Simulation summary

normal spinel magnesium aluminum oxide, +2.4% uniaxial strain along [111], other dimensions held / LDA / calculated lowest direct bandgap 5.022 eV
PbMgSSe in P-4m2, on the lattice of CdMgSSe / GW (G0W0 from r2SCAN) / calculated lowest direct bandgap 0.912 eV
Sr3Al2S6 in I4/mmm / GW (G0W0 from r2SCAN) / calculated lowest direct bandgap 2.360 eV
Y3Sc2GaN6 in Pmm2, on the lattice of Y3Sc2InN6 / MVS / calculated lowest direct bandgap 0.929 eV
ZnAl4As4Se in R3m, (11-20) facet, 4.0 Å film / sX-LDA / calculated lowest direct bandgap 2.382 eV
In3Al3P5Sb in P3m1 / HSE / calculated lowest direct bandgap 0.293 eV
InGaAl3P5 in Imm2, +1% biaxial strain in the (001) plane / HSE / calculated lowest direct bandgap 2.268 eV
HfSeTe in Cm, sheet, 1 layer / HSE06+D3(BJ) / calculated lowest direct bandgap 0.517 eV
yttrium oxide fluoride (YOF) in P21/c / r2SCAN+SOC / calculated lowest direct bandgap 5.733 eV [measured: YOF (R-3m): band gap = 7.2 eV (powder)]
CAS2 (CaAl2Si2O8) in P-3 / r2SCAN0 / calculated lowest direct bandgap 7.980 eV
Mg2Zn5O7 in R3m / r2SCAN+rVV10 / calculated lowest direct bandgap 1.503 eV
ZrSn2S4Se2 in C2/m, sheet, 2 layers / HSE06+D3 / calculated lowest direct bandgap 1.887 eV